| crystal | space group | theory | average volume per atom [Å3/atom] | observed |
|---|---|---|---|---|
| B2 LuIr | Pm-3m | rev-vdW-DF2 | 18.6 | volume 18.50 Å³/atom (diffraction) |
| trigonal GeSi3 | #164 | LDA | 20.0 | - |